Computed values

## rubidium calcium manganese fluoride Rb2CaMnF6 in Fm-3m
r²SCAN+U results
ΔEf: -3.4 eV atom⁻¹

## potassium cadmium arsenide KCdAs in P4/nmm
DFT (r2SCAN) results
K0: 30 GPa

## potassium zinc neptunium selenide KZnNpSe3 in Cmcm
r²SCAN+rVV10 results
saturation magnetisation μ_0M_s: 0.28 T

## HfZrAg2Ge4 in P4mm
DFT (r2SCAN) results
imaginary part of the interband dielectric function at 3 eV: 15
imaginary part of the interband dielectric function at 5 eV: 11

## SrHgPb in P63mc
DFT (r2SCAN) results
ΔEf: -0.6 eV atom⁻¹

## bismuth sulphide in C2/m
r²SCAN+rVV10 and r²SCAN results
Fröhlich α (electrons): 0.707
electron polaron stabilization energy: 20 meV
electron polaron mass: 0.23 m₀
hole Fröhlich coupling constant: 1.57
stabilisation energy of the hole polaron: 45 meV
hole effective mass including the polaron correction: 1.3 m₀

## carbon in Fd-3m, nearest-neighbor Ge_C–C_i pair
hybrid DFT (HSE06) results
remark: Ge_C–C_i(-2) may not be converged; shallow levels aren't counted
minimum stable charge: -2 e

## Cs3Ce2PuTe6 in C2/m
r²SCAN+rVV10 results
number of 5f electrons per plutonium atom in filled states: 5.3
mean energy of the filled plutonium 5f states measured from the valence band edge: -1.06 eV
number of 5s electrons per tellurium atom in filled states: 1.7
mean energy of the filled tellurium 5s states measured from the valence band edge: -10.57 eV
number of 5p electrons per tellurium atom in filled states: 4.7
mean energy of the filled tellurium 5p states measured from the valence band edge: -2.03 eV

## AlGa4PN6 in R3
DFT-PBEsol results
average volume per atom: 11 Å3/atom

## copper bismuth oxide CuBiO3 in P21/c
HISS results
calculated bandgap energy: 2.3 eV

## monoclinic hafnium(IV) oxide, nearest-neighbor Mg_Hf–Zr_Hf pair
hybrid DFT (HSE06) results
association energy (Fermi level in the middle of the gap, > 0 is attractive): 0.06 eV
association energy (Fermi level at the conduction band minimum, > 0 is attractive): -0.04 eV
association energy (neutral pair from neutral constituents, > 0 is attractive): 0.03 eV

## scandium indium aluminum nitride Sc2InAlN4 in R3m, +1.5% equibiaxial strain in (0001)
TASK results
calculated bandgap energy: 1.8 eV

## BaMg2Pd intermetallic in Cmcm
DFT (r2SCAN) results
ΔEf: -0.4 eV atom⁻¹

## lead indium protactinium bromide PbIn2PaBr8 in P2/m
r²SCAN+rVV10 results
magnetization M: 0.1 Bohr magnetons per atom

## tetraphosphorus triselenide in Pnma
r²SCAN+D4 results
K0: 9 GPa

## zirconium zinc nitride Zr3ZnN in Pm-3m
DFT (r2SCAN) results
modulus of elasticity in shear: 76.1 GPa
elastic modulus: 195 GPa
Poisson ratio (ν): 0.28
density: 6.72 g/cc
bulk modulus under hydrostatic loading: 150 GPa
AU: 0.16

## W2RhIr9 intermetallic in P4/mmm
DFT (r2SCAN) results
mean imaginary part of the interband dielectric function from 800 to 2500 nm: 72

## zinc-blende ZnTe(110)/hexagonal BN(0001) interface, coincidence cell 2
r²SCAN+rVV10 results
interface separation energy: 0.220 J/m2
shortest interfacial contact distance: 3.58 angstrom
interface dipole (ID): 0.206 eV

## alpha-stannous selenide, (101) facet, terminated by half a layer of Sn, with Sn beneath, from the bulk band edges
r²SCAN+rVV10 results
surface electron affinity (EA): 3.9 eV
experimental value: SnSe (orthorhombic (GeS-type, Pnma)): surface electron affinity = 4.03 eV ((100) face, photoemission plus optical absorption)

## FePd8 intermetallic in I4/mmm
DFT (r2SCAN) results
C11: 292 GPa
C12: 106 GPa
C13: 161 GPa
C33: 233 GPa
C44: 93.5 GPa
C66: 38.5 GPa

## C32H30Si2 in P-1
r²SCAN+rVV10 results
ΔEf: 0.0 eV atom⁻¹

## SrHfAu2 intermetallic in P4/mmm
SevenNet-l3i5 (machine-learned potential) results
remark: without LO-TO splitting
highest-frequency Γ mode without LO–TO splitting: 138 1/cm

## rubidium cerium chloride RbCeCl4 in Pnma
r²SCAN+U results
onset of opposite-spin states below the top of the valence band: 1.16 eV
conduction band edge splitting ΔEc between spin channels: 0.88 eV

## CsCdTlF4 in I4mm
AK13 results
remark: doubtful
harmonic average of the effective mass of holes over crystal directions: 3.142 m₀